formula, source, unit-cell volume [Å³]
"YIr2 (Fd-3m, 24 atoms per cell, diffraction)", measured, 421.9
"InSb (F-43m, 8 atoms per cell, powder X-ray diffraction)", measured, 272